Simulation summary

[DFT (r2SCAN)] Zr4C2BiSb (P-6m2), 121Sb Mössbauer spectrum: isomer shift against InSb (Sb) = 0.39 mm/s, quadrupole coupling (Sb) = 8.44 mm/s, field gradient Vzz (Sb) = -19.2 ×10²¹ V/m², field gradient's asymmetry (Sb) = 0.00
[DFT (r2SCAN)] CaRuRhAs₂ (No. 119): interband ε2 (0.5 eV) = 14, interband ε2 (0.75 eV) = 20, interband ε2 (1 eV) = 24, interband ε2 (1.25 eV) = 19, interband ε2 (1.5 eV) = 16, interband ε2 (2 eV) = 16
[DFT (r2SCAN)] CaO₂ (No. 15): bulk modulus = 103 GPa
[DFT (r2SCAN)] Rb₄KU₃O₁₂ (No. 229): magnetic moment = 0.1 μB/atom
[DFT (r2SCAN)] YbMoO4Cl (P-1): magnetic moment = 0.1 μB/atom
[hybrid DFT (HSE06)] PtCoNi₁₄ (No. 38) (remark: doubtful: it includes the strain energy of another functional's geometry): formation energy = -0.2 eV/atom
[r2SCAN+SOC] YBi₂O₄Br (No. 123), holes: Seebeck coefficient at 900 K (doping 1e+18 per cm³) = 745 μV/K, Seebeck coefficient at 900 K (doping 1e+19 per cm³) = 547 μV/K, Seebeck coefficient at 900 K (doping 1e+20 per cm³) = 351 μV/K, Seebeck coefficient at 900 K (doping 1e+21 per cm³) = 168 μV/K
[r2SCAN+rVV10] C₁₂H₂₂O₄Pb (No. 2): bulk over shear modulus = 2.08, longitudinal sound speed = 3.23 km/s, transverse sound speed = 1.75 km/s, mean sound speed = 1.95 km/s, Debye temperature = 284 K, minimum lattice thermal conductivity = 0.90 W/(m K)
[DFT (r2SCAN)] Y4AlN3 (P63/mmc): mean Bader charge (Y) = 1.81 e, mean Bader charge (Al) = -1.26 e, mean Bader charge (N) = -1.99 e
[r2SCAN+rVV10] LaMnInSe3 (P21/m): energy above hull = 65 meV/atom, cohesive energy = 4.41 eV/atom, density = 5.49 g/cm³
[DFT (r2SCAN)] CaRhIrSi₂ (No. 119): reflectance (450 nm) = 38 %, reflectance (550 nm) = 48 %, reflectance (633 nm) = 50 %, reflectance (650 nm) = 51 %
[DFT (r2SCAN)] Pd₅SbTe (No. 123): interband ε2 (3 eV) = 10, interband ε2 (5 eV) = 5.4
[r2SCAN+rVV10 with HSE06 band edges] cubic TiC(100) contact to monoclinic MnPS₃(001) (remark: this method failed a lab check: a barrier's change between two metals on one substrate): electron barrier = 0.59 eV, hole barrier = 2.40 eV
[DFT (r2SCAN)] V₂Ru₃Si₂ (No. 160): states at the Fermi level = 0.031 per eV per atom
[DFT (r2SCAN)] Sr3Ni3Si7 (Amm2) (remark: metallic, and in good metals electrons carry most of the heat): bulk over shear modulus = 1.56, longitudinal sound speed = 6.13 km/s, transverse sound speed = 3.61 km/s, mean sound speed = 4.00 km/s, Debye temperature = 456 K, minimum lattice thermal conductivity = 1.1 W/(m K)
[r2SCAN+rVV10 shifted to the HSE06 gap] KMgAlSb₂ (No. 12): refractive index at long wavelengths = 2.95, electronic permittivity = 8.72, refractive index at 589 nm = 3.57, birefringence at long wavelengths = 0.164, birefringence at 589 nm = 0.352, onset of direct absorption at 1 per μm = 1.48 eV
[r2SCAN with HSE06 band edges] double perovskite Sr₂YTaO₆, tantalum-on-yttrium antisite (Ta(Y)) (remark: further charges may be stable): zero phonon line (hole capture at charge +1) = 4.50 eV, relaxation energy (hole capture at charge +1) = 0.97 eV, mean phonon energy (hole capture at charge +1) = 78 meV, lower bound on the Huang Rhys factor (hole capture at charge +1) = 12.5, classical barrier to nonradiative capture (hole capture at charge +1) = 3.23 eV, emission peak if radiative (hole capture at charge +1) = 3.53 eV
[DFT (r2SCAN)] CuRhSnSe₄ (No. 74), at 600 kelvin: lattice thermal conductivity = 2.3 W/(m K), isotopically pure lattice thermal conductivity = 2.3 W/(m K), lattice thermal conductivity in 100 nm grains = 1.5 W/(m K), lattice thermal diffusivity = 1.2 mm²/s, isochoric heat capacity = 1.88 MJ/(m³ K), heat capacity weighted anharmonic linewidth percent of frequency = 4.7
[DFT (r2SCAN)] Pu₂Al₃Ge (No. 166): formation energy = -0.5 eV/atom
[DFT (r2SCAN)] LaScPd2Ge2 (P-3m1): field gradient Vzz (Ge) = 7.67 ×10²¹ V/m², field gradient's asymmetry (Ge) = 0.00, quadrupole coupling size (Ge) = 36.3 MHz, highest NQR line (Ge) = 6.06 MHz
[DFT (r2SCAN)] Ca3Al2As4 (C2/c): density = 3.61 g/cm³, energy above competing phases = -23 meV/atom, cohesive energy = 3.92 eV/atom [measured: density = 3.71 g/cm³ (X-ray density, X-ray diffraction)]
[PBE+D3] beta-LiAl (No. 227): lattice constant a = 6.233 Å [measured: a = 6.36 Å]
[MVS] PbZn₂SnS₄ (No. 47): density of states within about 0.2 eV of the Fermi level = 0.190 states/eV per atom
[r2SCAN+U] FeCO₃ (No. 15): elastic constant (C44) = 34.9 GPa, elastic constant (C55) = 28.6 GPa, elastic constant (C66) = -22.7 GPa, elastic constant (C15) = -9.9 GPa, elastic constant (C25) = -5.0 GPa, elastic constant (C35) = -3.9 GPa
[r2SCAN+rVV10] amorphous IGO (In:Ga = 79:21) (remark: a learned potential made the glass): density = 6.680 g/cm³, Young's modulus = 109.003 GPa, mean coordination of the cations = 5.488, mean bond length = 2.119 Å, formation energy = -1.834 eV/atom
[r2SCAN+U] Mg₄FeO₅ (No. 2): rms displacement at 298 K (O, a) = 0.065 Å, rms displacement at 298 K (O, b) = 0.064 Å, rms displacement at 298 K (O, c) = 0.066 Å
[r2SCAN+rVV10] WTe2 on WTeS: binding energy = 17.89 meV/Å², spacing = 3.609 Å, interface dipole = -0.138 eV
[r2SCAN+rVV10] orthorhombic CaAg(111) on top of tetragonal Ba₂PbO₄(001) (remark: this method failed a lab check: work of separation): work of separation = 1.63 J/m²
[hybrid DFT (HSE06)] Rb3NaZn2F9 (P-3m1): computed gap of one spin = 8.07 eV
[r2SCAN+rVV10] HfGeTe₃ (No. 62): field gradient Vzz (Hf) = -8.24 ×10²¹ V/m², field gradient's asymmetry (Hf) = 0.38, quadrupole coupling size (Hf) = 671 MHz, highest NQR line (Hf) = 142 MHz, field gradient Vzz (Ge) = -3.07 ×10²¹ V/m², field gradient's asymmetry (Ge) = 0.73
[DFT (r2SCAN)] AgCuAl₂Te₄ (No. 82): formation energy = -0.4 eV/atom
[vdW-DF-cx] Ba₂Sb₃AsBi₂ (No. 1) (remark: doubtful: it includes the strain energy of another functional's geometry): energy of mixing from BaAs2Bi and BaSb2Bi in the C2/m structure = 4.918 meV/atom